First-principles data

| Compound | Space group | System | Theory | Remark | Result | measured |
|---|---|---|---|---|---|---|
| monoclinic hafnium dioxide | - | -4.5% (010) biaxial strain | DFT-PBE | - | unit-cell edge length a 4.929 Å; b-axis length 5.385 Å; c-axis lattice parameter 5.112 Å; crystallographic density D$_x$ 10.45 g/cm³; mean distance to the closest neighbouring atom 2.059 Å; shortest O–neighbor distance in the first coordination shell 2.027 Å | HfO2 (P21/c): a = 5.116, b = 5.172, c = 5.295 Å (on the paper's own axes); unstrained HfO2 (monoclinic, baddeleyite type, P21/c): density = 10.108 g/cm³ (298 K, X-ray density) |
| sodium strontium phosphide (NaSrP) | P$\bar{6}$2m, hexagonal | - | DFT (r2SCAN) | doubtful: it includes the strain energy of another functional's geometry | formation energy -0.99 eV atom⁻¹ | - |